Experimental results

- GdO3V (Pnma, of the V moments, from the heat capacity, on a single crystal, for V): Néel temperature (experimental) 118 K
- PrFe2Si2 (I4/mmm, of the Pr moments, from the specific heat, for Pr): Néel temperature (experimental) 7.7 K